Simulation summary

r2SCAN gives ScRh3Ga2 [Cmmm] an energy above the convex hull of 30 meV/atom, a cohesion energy of 5.25 eV per atom, a N(EF) of 0.31 per eV per atom, a band-structure Sommerfeld coefficient γ_band of 4.38 mJ/(mol K²) and a density ρ of 9.49 g/cm³.

r2SCAN predicts that Cu5GaP [P4/mmm] has an energy above the convex hull of 72 meV/atom, a cohesion energy of 3.75 eV per atom, a N(EF) of 0.29 per eV per atom, a band-structure Sommerfeld coefficient γ_band of 4.76 mJ/(mol K²) and a density ρ of 7.80 g/cm³.

PBEsol+DMFT predicts that WNi2 [Immm] has a Sommerfeld coefficient of 4.872 mJ/(mol K²).

PBEsol predicts that HfSnO4 [Cmmm] has a lowest zone-center optical phonon frequency (negative if imaginary) of 119.2 cm^-1, an average linear thermal expansion coefficient at room temperature of 2.751 ×10⁻⁶ K⁻¹, an average Grüneisen parameter at room temperature of 0.659, a molar heat capacity at constant pressure and 300 K of 114.60 J/(mol K) and an entropy S at T = 298.15 K of 116.82 J/(mol K).

r2SCAN predicts that YTaGa [P4/nmm] has an energy above the convex hull of 82 meV/atom, a cohesion energy of 5.40 eV per atom, a N(EF) of 0.36 per eV per atom, a band-structure Sommerfeld coefficient γ_band of 2.52 mJ/(mol K²), a density ρ of 8.63 g/cm³ and a SOC-corrected formation energy of -0.429 eV per atom.

r2SCAN predicts that Y3RhIn3Sn2 [P-62m] has an energy above the convex hull of 0.0 meV/atom, a cohesion energy of 4.27 eV per atom, a N(EF) of 0.27 per eV per atom, a band-structure Sommerfeld coefficient γ_band of 5.76 mJ/(mol K²), a density ρ of 7.31 g/cm³ and a SOC-corrected formation energy of -0.771 eV per atom.

a learned potential, harmonic, on a structure that the potential relaxed and DFT didn't gives Pd3B [Pnma] an ω_upper/ω_lower of the lowest phonon gap (MLIP, 1 if none) of 1.4, a MLIP zero-point energy E_ZPE of 40.4 meV/atom and a vibrational entropy at 298 K from a machine-learning potential of 117.6 J/(mol K).

r2SCAN predicts that Sc5Ni4Ru [P4/mmm] has an energy above the convex hull of 5 meV/atom, a cohesion energy of 5.01 eV per atom, a N(EF) of 0.59 per eV per atom, a band-structure Sommerfeld coefficient γ_band of 13.9 mJ/(mol K²) and a density ρ of 5.91 g/cm³.

r2SCAN predicts that TaNbP [Pnma] has an energy above the convex hull of 57 meV/atom, a cohesion energy of 6.74 eV per atom, a N(EF) of 0.50 per eV per atom, a band-structure Sommerfeld coefficient γ_band of 3.54 mJ/(mol K²), a density ρ of 10.69 g/cm³ and a SOC-corrected formation energy of -0.820 eV per atom.

r2SCAN predicts that BaCaRu2Ge2 [P4mm] has an energy above the convex hull of 21 meV/atom, a cohesion energy of 4.61 eV per atom, a N(EF) of 0.43 per eV per atom, a band-structure Sommerfeld coefficient γ_band of 6.00 mJ/(mol K²) and a density ρ of 6.15 g/cm³.

r2SCAN predicts that Mg4ZrRh5 [P4/mmm] has an energy above the convex hull of 52 meV/atom, a cohesion energy of 4.59 eV per atom, a N(EF) of 0.39 per eV per atom, a band-structure Sommerfeld coefficient γ_band of 9.1 mJ/(mol K²) and a density ρ of 7.57 g/cm³.

r2SCAN gives Ni6Rh5Cu [Cmmm] an energy above the convex hull of 33 meV/atom, a cohesion energy of 4.89 eV per atom, a N(EF) of 0.79 per eV per atom, a band-structure Sommerfeld coefficient γ_band of 22.4 mJ/(mol K²) and a density ρ of 10.53 g/cm³.

PET-OMAD-S (machine-learned potential) gives Hf3MoC4 [Pm-3m] a lowest zone-center optical phonon frequency (negative if imaginary) of 143.6 cm^-1, an average linear thermal expansion coefficient at room temperature of 7.072 ×10⁻⁶ K⁻¹, an average Grüneisen parameter at room temperature of 1.933, a molar heat capacity at constant pressure and 300 K of 154.00 J/(mol K) and an entropy S at T = 298.15 K of 163.84 J/(mol K).

r2SCAN gives Hf6InAl [P4/mmm] an energy above the convex hull of 9 meV/atom, a cohesion energy of 5.73 eV per atom, a N(EF) of 0.73 per eV per atom, a band-structure Sommerfeld coefficient γ_band of 13.76 mJ/(mol K²), a density ρ of 12.08 g/cm³ and a SOC-corrected formation energy of -0.212 eV per atom.

As measured, PdTe (P63/mmc) has a Sommerfeld coefficient of 6.3 mJ/(mol K²) (below 10 K, from the heat capacity, on a polycrystal). PBEsol+DMFT predicts that kotulskite (PdTe) [P6_3/mmc] (-1.2% biaxial strain in the (10-10) plane) has a Sommerfeld coefficient of 2.456 mJ/(mol K²).

r2SCAN gives Ni2PtIn [I4/mmm] an energy above the convex hull of 126 meV/atom, a cohesion energy of 4.53 eV per atom, a N(EF) of 0.69 per eV per atom, a band-structure Sommerfeld coefficient γ_band of 6.56 mJ/(mol K²), a density ρ of 12.79 g/cm³ and a SOC-corrected formation energy of -0.181 eV per atom.